DFT results

r2SCAN+rVV10 predicts that rhombohedral Ti8C5(01-12)/tetragonal TiAl3(001) has a shortest distance across of 2.12 Å. r2SCAN+rVV10 gives Ba5Bi2OSe (P4/mmm) a gap slope with pressure of -47.3 meV/GPa, a calculated gap slope with log volume of 1.73 eV, a calculated least direct gap slope with log volume of 1.73 eV and a hydrostatic bulk modulus of 36.5 GPa. r2SCAN meta-GGA gives LaMn4Sn6 (I-42m) a log moment slope with log volume of 1.26 and a hydrostatic bulk modulus of 45.2 GPa. r2SCAN+rVV10 with HSE06 band edges gives a Sm dopant on a Mg site in chalcopyrite SnMgAs2 (I-42d, tetragonal) (growth conditions giving the lowest defect formation energy) a formation energy with Fermi level at valence band top (charge +1) of 1.05 eV, a formation energy with Fermi level at valence band top (charge 0) of 2.33 eV and a formation energy with Fermi level at valence band top (charge -1) of 4.33 eV. BEEF-vdW predicts that YSc5AlN7 (R3m) (-2% uniaxial strain along [1-100]) (remark: doubtful: the gap is so narrow that the bands may be crossed or inverted) has a calculated smallest direct gap of 0.947 eV. r2SCAN meta-GGA predicts that Li4O3H3Br (P21/m, monoclinic) has a mean linear thermal expansion at 300 K of 28.0 ppm/K, a mean Gruneisen parameter at 300 K of 0.71, a thermal pressure at 300 K of 1.6 MPa/K, a zero point swelling of 1.88 % of volume, a volume at 300 K of 12.37 Å³/atom and a density at 300 K of 1.94 g/cm³. Experimentally, it has a volume of 12.19 Å³/atom (diffraction). Experimentally, Li4O3H3Br (phase not stated) has a density of 1.85 g/cm³ (solid close to the peritectic temperature of 289 C). r2SCAN+rVV10 predicts that Cmcm ZrGe2(001) on Fddd RuAl2(111) has a shortest distance across of 2.38 Å and an interface dipole of 0.00 eV. r2SCAN meta-GGA gives Sr2MgPd3Sn4 (P-4m2) a bulk modulus of 70 GPa. HSE06 hybrid DFT gives MgMnV5O12 (P1) a sizes of the largest moments within atomic spheres (Mn) of 4.13 μB and a sizes of the largest moments within atomic spheres (V) of 1.44 μB. r2SCAN with HSE06 band edges gives a Cl dopant on an O site in Bi2O6S (C2/c, monoclinic) (8f (0.25, 0.47, 0.62)) a unpaired electrons (charge +1) of 0.00, a unpaired electrons (charge 0) of 1 and a unpaired electrons (charge -1) of 0.00. r2SCAN+rVV10 gives cubic NaCl(100)/hexagonal BeO(10-10) a work of separation of 0.326 J/m², a shortest distance across of 2.32 Å and an interface dipole of -0.634 eV. r2SCAN+rVV10 gives P3121 Se(10-10) on P42/mnm GeO2(100), fit 2 a work of separation of 0.281 J/m², a shortest distance across of 2.99 Å and an interface dipole of -0.545 eV. mTASK predicts that ordered W0.5Mo0.5O3 (R3m, rhombohedral) (-1% equibiaxial strain in (0001)) (remark: doubtful) has a hole mass (harmonic mean over directions) of 1.611 m_e. r2SCAN meta-GGA predicts that Ti2MnS4 (C2/m, monoclinic) has a formation energy of -1.49 eV/atom. r2SCAN meta-GGA predicts that Zn4Ca3Ge2 (C2/m, monoclinic) has an interband ε2 (3 eV) of 8.9 and an interband ε2 (5 eV) of 6.0. r2SCAN meta-GGA predicts that Ir4TiMg3 (P4/mmm, tetragonal) has an electrons per atom (filled shells, Ti 3d) of 2.8, a band centre from the Fermi level (filled shells, Ti 3d) of -2.63 eV, an electrons per atom (filled shells, Ir 5d) of 8.4 and a band centre from the Fermi level (filled shells, Ir 5d) of -2.41 eV. r2SCAN meta-GGA gives Sb-121 Mossbauer data on PtSbS (Pca21, orthorhombic) an isomer shift against InSb (Sb) of -0.89 mm/s, a quadrupole coupling (Sb) of -10.99 mm/s, a field gradient Vzz (Sb) of 25.1 ×10²¹ V/m² and a field gradient's asymmetry (Sb) of 0.33. PBEsol+DMFT at 600 K with a fixed double counting gives Mn5W8Ti2 (P42/mnm, tetragonal) (double counting: fixed, bands: pbesol, kelvin: 600) a magnetic ions' share of the states at the poorer edge of the gap by DMFT, taken as 0 if there is no gap or a wide band sets it of 0.00 %. r2SCAN with HSE06 band edges predicts that interstitial H in AgCuO2 (C2/m) (in equilibrium with the phases into which the crystal would decompose) has a formation energy with Fermi level in mid gap of 0.62 eV. r2SCAN meta-GGA predicts that Ti5FeRh4 (P4/mmm) has a field gradient Vzz (Fe) of 2.65 ×10²¹ V/m² and a field gradient's asymmetry (Fe) of 0.00. r2SCAN+rVV10 predicts that BiLa3N (Pm-3m, cubic) has an electrons per atom (filled shells, La 5d) of 2.0, a band centre from the Fermi level (filled shells, La 5d) of -2.13 eV, an electrons per atom (filled shells, La 4f) of 0.2, a band centre from the Fermi level (filled shells, La 4f) of -1.94 eV, an electrons per atom (filled shells, Bi 6s) of 1.6 and a band centre from the Fermi level (filled shells, Bi 6s) of -11.26 eV. DFT (PBEsol) gives CsCl-type CsBr a mean electron effective mass of 0.30 m_e. r2SCAN+rVV10 predicts that BaSn6Bi2 (C2/m) has a field gradient Vzz (Ba) of 6.36 ×10²¹ V/m², a field gradient's asymmetry (Ba) of 0.13, a quadrupole coupling size (Ba) of 36.3 MHz, a highest NQR line (Ba) of 18.2 MHz, a field gradient Vzz (Bi) of -33.2 ×10²¹ V/m² and a field gradient's asymmetry (Bi) of 0.71. r2SCAN+rVV10 predicts that Pb(AsF6)F (P-1) has an energy above hull of 0.0 meV/atom, a cohesive energy of 3.86 eV/atom, a density of 6.04 g/cm³ and a formation energy with spin-orbit coupling of -2.446 eV/atom.